monoclinic Sr3CuAg in C2/m, monoclinic
functional: r²SCAN
elastic constant (C11): 31.3 GPa
elastic constant (C12): 12.1 GPa
elastic constant (C13): 10.5 GPa
elastic constant (C22): 38.9 GPa
elastic constant (C23): 13.0 GPa
elastic constant (C33): 35.5 GPa

Nb2Pd9In in P4/mmm
functional: r²SCAN
elastic constant (C11): 270 GPa
elastic constant (C12): 155 GPa
elastic constant (C13): 150 GPa
elastic constant (C33): 256 GPa
elastic constant (C44): 82.9 GPa
elastic constant (C66): 101 GPa

orthorhombic Ti3NiPt2 in Cmmm, orthorhombic
functional: r²SCAN
elastic constant (C44): 101 GPa
elastic constant (C55): 106 GPa
elastic constant (C66): 120 GPa

B3 beryllium telluride
functional: r²SCAN
elastic constant (C11): 101 GPa
elastic constant (C12): 38.3 GPa
elastic constant (C44): 52.3 GPa
experimental value: BeTe (F-43m): C11 89 GPa (film, Raman frequencies of folded acoustic phonons)

hexagonal PrCdGa in P-62m, hexagonal
functional: r²SCAN
elastic constant (C11): 114 GPa
elastic constant (C12): 37.6 GPa
elastic constant (C13): 45.8 GPa
elastic constant (C33): 113 GPa
elastic constant (C44): 56.2 GPa

Mg6NiIn2 in P-62m
functional: r²SCAN
elastic constant (C11): 92.8 GPa
elastic constant (C12): 30.3 GPa
elastic constant (C13): 35.8 GPa
elastic constant (C33): 61.0 GPa
elastic constant (C44): 23.6 GPa

tetragonal LaAu2Ga2 in P4/nmm, tetragonal
functional: r²SCAN
elastic constant (C11): 156 GPa
elastic constant (C12): 55.9 GPa
elastic constant (C13): 89.1 GPa
elastic constant (C33): 136 GPa
elastic constant (C44): 42.3 GPa
elastic constant (C66): 24.2 GPa

LaMg2In2 in I4/mmm
functional: r²SCAN
elastic constant (C11): 86.4 GPa
elastic constant (C12): 34.6 GPa
elastic constant (C13): 31.4 GPa
elastic constant (C33): 95.2 GPa
elastic constant (C44): 41.3 GPa
elastic constant (C66): 37.2 GPa

orthorhombic BaAu10Bi in Pmmm, orthorhombic
functional: r²SCAN
elastic constant (C44): 17.4 GPa
elastic constant (C55): 27.6 GPa
elastic constant (C66): 30.1 GPa

triclinic C24H28Nd2O26 in P-1, triclinic
functional: r²SCAN+rVV10
elastic constant (C11): 63.1 GPa
elastic constant (C12): 21.7 GPa
elastic constant (C13): 39.4 GPa
elastic constant (C22): 33.3 GPa
elastic constant (C23): 22.5 GPa
elastic constant (C33): 112 GPa

cubic MgCuAu2 in Fm-3m, cubic
functional: r²SCAN
elastic constant (C11): 121 GPa
elastic constant (C12): 120 GPa
elastic constant (C44): 62.6 GPa

orthorhombic NbRh in Pmma, orthorhombic
functional: r²SCAN
elastic constant (C44): 38.7 GPa
elastic constant (C55): 59.7 GPa
elastic constant (C66): 62.0 GPa

monoclinic Ba2P3 in P21/c, monoclinic
functional: r²SCAN+rVV10
elastic constant (C11): 74.2 GPa
elastic constant (C12): 34.9 GPa
elastic constant (C13): 20.6 GPa
elastic constant (C22): 78.9 GPa
elastic constant (C23): 21.8 GPa
elastic constant (C33): 57.2 GPa

Sc8C3O in R-3m
functional: r²SCAN
elastic constant (C11): 225 GPa
elastic constant (C12): 57.5 GPa
elastic constant (C13): 28.1 GPa
elastic constant (C33): 177 GPa
elastic constant (C44): 35.9 GPa
elastic constant (C14): 12.2 GPa

triclinic Na2B2O4(OH)4·6H2O in P-1, triclinic
functional: r²SCAN+rVV10
elastic constant (C45): 1.6 GPa
elastic constant (C46): -1.3 GPa
elastic constant (C56): -1.3 GPa

tetragonal BaAu2GaGe in P4/nmm, tetragonal
functional: r²SCAN
elastic constant (C11): 121 GPa
elastic constant (C12): 36.3 GPa
elastic constant (C13): 59.4 GPa
elastic constant (C33): 103 GPa
elastic constant (C44): 37.0 GPa
elastic constant (C66): 18.6 GPa

monoclinic CeCuS2 in P21/c, monoclinic
functional: r²SCAN
elastic constant (C46): -3.6 GPa

hexagonal W2Fe3P in P63/mmc, hexagonal
functional: r²SCAN
elastic constant (C11): 410 GPa
elastic constant (C12): 156 GPa
elastic constant (C13): 145 GPa
elastic constant (C33): 434 GPa
elastic constant (C44): 102 GPa

monoclinic PdC4N2H6Br2 in P21/c, monoclinic
functional: r²SCAN+rVV10
elastic constant (C11): 15.2 GPa
elastic constant (C12): 10.5 GPa
elastic constant (C13): 12.2 GPa
elastic constant (C22): 16.8 GPa
elastic constant (C23): 6.4 GPa
elastic constant (C33): 16.1 GPa

CuAgAuIn in F-43m
functional: r²SCAN
remark: elastically unstable
elastic constant (C11): 110 GPa
elastic constant (C12): 118 GPa
elastic constant (C44): 46.0 GPa

monoclinic Er2WO6 in P2/c, monoclinic
functional: r²SCAN
elastic constant (C44): 91.5 GPa
elastic constant (C55): 96.9 GPa
elastic constant (C66): 66.3 GPa
elastic constant (C15): -6.2 GPa
elastic constant (C25): -11.3 GPa
elastic constant (C35): -26.9 GPa

rhombohedral WCr2Rh9 in R3m, rhombohedral
functional: r²SCAN
elastic constant (C11): 462 GPa
elastic constant (C12): 158 GPa
elastic constant (C13): 145 GPa
elastic constant (C33): 491 GPa
elastic constant (C44): 112 GPa
elastic constant (C14): -10.8 GPa

trigonal ordered Zr0.75Ti0.25Mn2 in P3m1, trigonal
functional: r²SCAN
elastic constant (C11): 196 GPa
elastic constant (C12): 29.6 GPa
elastic constant (C13): 27.2 GPa
elastic constant (C33): 197 GPa
elastic constant (C44): 77.1 GPa
elastic constant (C14): -1.0 GPa

tetragonal AgGaSnSe4 in I-4, tetragonal
functional: r²SCAN+rVV10
elastic constant (C11): 47.5 GPa
elastic constant (C12): 21.2 GPa
elastic constant (C13): 32.3 GPa
elastic constant (C33): 51.3 GPa
elastic constant (C44): 24.7 GPa
elastic constant (C66): 19.1 GPa

Hf2TiPd3 in Cmmm
functional: r²SCAN
elastic constant (C11): 208 GPa
elastic constant (C12): 104 GPa
elastic constant (C13): 136 GPa
elastic constant (C22): 175 GPa
elastic constant (C23): 145 GPa
elastic constant (C33): 193 GPa

orthorhombic ZrMnGe2 in Pbam, orthorhombic
functional: r²SCAN
elastic constant (C44): 78.9 GPa
elastic constant (C55): 94.4 GPa
elastic constant (C66): 81.1 GPa

triclinic BaZnCo2F8 in P-1, triclinic
functional: r²SCAN+U
elastic constant (C11): 70.6 GPa
elastic constant (C12): 42.2 GPa
elastic constant (C13): 48.4 GPa
elastic constant (C22): 89.3 GPa
elastic constant (C23): 47.0 GPa
elastic constant (C33): 91.7 GPa

Ba4Pd in I4/mmm
functional: r²SCAN+rVV10
elastic constant (C11): 26.2 GPa
elastic constant (C12): 8.8 GPa
elastic constant (C13): 6.5 GPa
elastic constant (C33): 14.8 GPa
elastic constant (C44): 7.9 GPa
elastic constant (C66): 9.2 GPa

cubic SmCu4Ag in F-43m, cubic
functional: r²SCAN
elastic constant (C11): 174 GPa
elastic constant (C12): 86.9 GPa
elastic constant (C44): 36.7 GPa

monoclinic La8Au2Si in C2/m, monoclinic
functional: r²SCAN
elastic constant (C44): 20.8 GPa
elastic constant (C55): 11.1 GPa
elastic constant (C66): 17.9 GPa
elastic constant (C15): -1.3 GPa
elastic constant (C25): -3.9 GPa
elastic constant (C35): -0.4 GPa

rhombohedral Zn3InAlSe6 in R3, rhombohedral
functional: r²SCAN+rVV10 and r²SCAN
elastic constant (C11): 78.6 GPa
elastic constant (C12): 34.5 GPa
elastic constant (C13): 24.4 GPa
elastic constant (C33): 104 GPa
elastic constant (C44): 21.6 GPa
elastic constant (C14): 0.0 GPa

Cu3PSe3S in Cm
functional: r²SCAN
elastic constant (C11): 121 GPa
elastic constant (C12): 39.9 GPa
elastic constant (C13): 64.3 GPa
elastic constant (C22): 127 GPa
elastic constant (C23): 64.3 GPa
elastic constant (C33): 100 GPa